| Compound | Space group | System | Method | Remark | Result | measured |
|---|---|---|---|---|---|---|
| monoclinic SrLa2Rh2 | C2/m | - | DFT (r2SCAN) | - | ΔE_hull 61 meV atom⁻¹; atomisation energy per atom 4.70 eV/atom; electronic density of states at the Fermi level N(EF) 0.63 per eV per atom; unenhanced Sommerfeld coefficient γ 7.45 mJ/(mol K²); ρ 6.10 g cm⁻³ | - |
| Ce3Si2 | P4/mbm | - | DFT (r2SCAN) | - | atomisation energy per atom 4.89 eV/atom; electronic density of states at the Fermi level N(EF) 1.16 per eV per atom; unenhanced Sommerfeld coefficient γ 13.65 mJ/(mol K²); ρ 6.14 g cm⁻³ | density = 5.979 g/cm³ (X-ray) |
| Ta2MoSi6 | C222 | - | PBEsol+DMFT | - | Sommerfeld parameter γ 5.931 mJ/(mol K²) | - |
| hexagonal LaZnGe | P63/mmc | - | DFT (r2SCAN) | - | ΔE_hull 9 meV atom⁻¹; atomisation energy per atom 3.89 eV/atom; electronic density of states at the Fermi level N(EF) 0.61 per eV per atom; unenhanced Sommerfeld coefficient γ 4.35 mJ/(mol K²); ρ 6.62 g cm⁻³ | - |
| Gd2Co3Zn14 | R-3m | - | DFT (r2SCAN) | - | ΔE_hull 15 meV atom⁻¹; atomisation energy per atom 2.49 eV/atom; electronic density of states at the Fermi level N(EF) 0.39 per eV per atom; unenhanced Sommerfeld coefficient γ 17.7 mJ/(mol K²); ρ 8.21 g cm⁻³ | - |
| monoclinic Al2GeO5 | C2/c | - | a learned potential, harmonic, at constant volume, without any electrons' part, on a structure that the potential relaxed and DFT didn't | - | harmonic heat capacity at 298 K by a learned potential 127.2 J/(mol K) | - |
| tetragonal Co5Al2In | I4/mmm | - | PBEsol+DMFT | - | Sommerfeld parameter γ 110.56 mJ/(mol K²) | - |
| amorphous Hf59Al30Ti11 oxide | - | - | r2SCAN+rVV10 | a learned potential made the glass | vibrational entropy (300 K) 2.16 k_B per atom; ZPE 74.7 meV atom⁻¹ | - |
| rhombohedral LuBiO3 | R3c | - | a learned potential, harmonic, at constant volume, without any electrons' part, on a structure that the potential relaxed and DFT didn't | - | harmonic heat capacity at 298 K by a learned potential 103.5 J/(mol K) | - |
| tetragonal ScCo2RuC | P4/mmm | - | DFT (r2SCAN) | - | ΔE_hull 55 meV atom⁻¹; atomisation energy per atom 5.72 eV/atom; electronic density of states at the Fermi level N(EF) 0.35 per eV per atom; unenhanced Sommerfeld coefficient γ 4.15 mJ/(mol K²); ρ 7.72 g cm⁻³ | - |
| monoclinic ScTaO4 | P21/c | - | DFT (r2SCAN) | - | lowest q = 0 optical phonon frequency ν_opt (minus sign if imaginary) 79.05 cm^-1; directionally averaged linear coefficient of thermal expansion (CTE) at room temperature 4.434 10⁻⁶/K; heat-capacity-weighted average of the mode Grüneisen parameters at room temperature 1.075; Cp(300 K) 113.34 J/(mol K); S_298.15 109.26 J/(mol K) | - |
| tetragonal Co2B | I4/mcm | +0.5% uniaxial strain along [110] | PBEsol+DMFT | - | Sommerfeld parameter γ 32.25 mJ/(mol K²) | unstrained Co2B (I4/mcm): Sommerfeld coefficient = 13.401 mJ/(mol K²) |
| orthorhombic BaSrSb3 | Pnna | - | r2SCAN+rVV10 | - | ΔE_hull 38 meV atom⁻¹; atomisation energy per atom 3.49 eV/atom; electronic density of states at the Fermi level N(EF) 0.30 per eV per atom; unenhanced Sommerfeld coefficient γ 3.55 mJ/(mol K²); ρ 5.65 g cm⁻³; formation enthalpy with spin-orbit coupling -0.979 eV/atom | - |
| tetragonal Ba8As5Te | I-4 | - | r2SCAN+rVV10 | - | ΔE_hull 1 meV atom⁻¹; atomisation energy per atom 4.01 eV/atom; electronic density of states at the Fermi level N(EF) 0.84 per eV per atom; unenhanced Sommerfeld coefficient γ 27.6 mJ/(mol K²); ρ 5.31 g cm⁻³; formation enthalpy with spin-orbit coupling -1.470 eV/atom | - |
| monoclinic Li2Ti3S6 | C2/m | - | DFT (r2SCAN) | - | ΔE_hull 2 meV atom⁻¹; atomisation energy per atom 4.79 eV/atom; electronic density of states at the Fermi level N(EF) 0.44 per eV per atom; unenhanced Sommerfeld coefficient γ 11.3 mJ/(mol K²); ρ 3.02 g cm⁻³ | - |
| hexagonal NbCu2 | P6/mmm | - | PBEsol+DMFT | - | Sommerfeld parameter γ 2.169 mJ/(mol K²) | - |
| orthorhombic V11Co | Immm | - | DFT (r2SCAN) | - | ΔE_hull 7 meV atom⁻¹; atomisation energy per atom 4.72 eV/atom; electronic density of states at the Fermi level N(EF) 1.11 per eV per atom; unenhanced Sommerfeld coefficient γ 31.3 mJ/(mol K²); ρ 6.64 g cm⁻³ | - |
| cubic Lu3TlC | Pm-3m | - | PET-OMAD-S (machine-learned potential) | - | lowest q = 0 optical phonon frequency ν_opt (minus sign if imaginary) 79.24 cm^-1; directionally averaged linear coefficient of thermal expansion (CTE) at room temperature 9.969 10⁻⁶/K; heat-capacity-weighted average of the mode Grüneisen parameters at room temperature 1.437; Cp(300 K) 116.45 J/(mol K); S_298.15 199.10 J/(mol K) | - |
| tetragonal ordered ZnTe0.5Se0.5 | I-42d | - | r2SCAN+rVV10 | - | phonon entropy Sph(50 K) 11.2 J/(mol K); phonon entropy Sph(100 K) 29.6 J/(mol K); phonon entropy Sph(200 K) 58.0 J/(mol K); phonon entropy Sph(298 K) 76.6 J/(mol K); phonon entropy Sph(600 K) 110.6 J/(mol K); phonon entropy Sph(1000 K) 135.8 J/(mol K) | - |
| monoclinic Mg2Ni2RhO6 | C2/m | - | r2SCAN+U | - | ΔE_hull 88 meV atom⁻¹; electronic density of states at the Fermi level N(EF) 0.42 per eV per atom; unenhanced Sommerfeld coefficient γ 10.9 mJ/(mol K²); ρ 5.51 g cm⁻³ | - |
| spinel ZnCr2O4 | - | - | r2SCAN+U | - | phonon entropy Sph(50 K) 3.5 J/(mol K); phonon entropy Sph(100 K) 18.9 J/(mol K); phonon entropy Sph(200 K) 63.0 J/(mol K); phonon entropy Sph(298 K) 106.4 J/(mol K); phonon entropy Sph(600 K) 208.6 J/(mol K); phonon entropy Sph(1000 K) 292.6 J/(mol K) | standard entropy = 128.6 J/(mol K) (298.15 K, adiabatic calorimetry) |
| cubic Mg12PdCu6 | Im-3 | - | DFT (r2SCAN) | - | ΔE_hull 91 meV atom⁻¹; atomisation energy per atom 2.61 eV/atom; electronic density of states at the Fermi level N(EF) 0.26 per eV per atom; unenhanced Sommerfeld coefficient γ 11.6 mJ/(mol K²); ρ 3.88 g cm⁻³ | - |
| MgZn2-type PrOs2 | - | - | DFT (r2SCAN) | 4f levels left out | ΔE_hull 9 meV atom⁻¹; electronic density of states at the Fermi level N(EF) 0.97 per eV per atom; unenhanced Sommerfeld coefficient γ 6.87 mJ/(mol K²); ρ 15.21 g cm⁻³; formation enthalpy with spin-orbit coupling -0.112 eV/atom | - |
| orthorhombic KH2PO4 | Fdd2 | - | DFT (r2SCAN) | - | phonon entropy Sph(50 K) 12.8 J/(mol K); phonon entropy Sph(100 K) 40.0 J/(mol K); phonon entropy Sph(200 K) 88.8 J/(mol K); phonon entropy Sph(298 K) 128.0 J/(mol K); phonon entropy Sph(600 K) 219.2 J/(mol K); phonon entropy Sph(1000 K) 303.2 J/(mol K) | KH2PO4 (I-42d): standard entropy = 134.9 J/(mol K) (298 K) |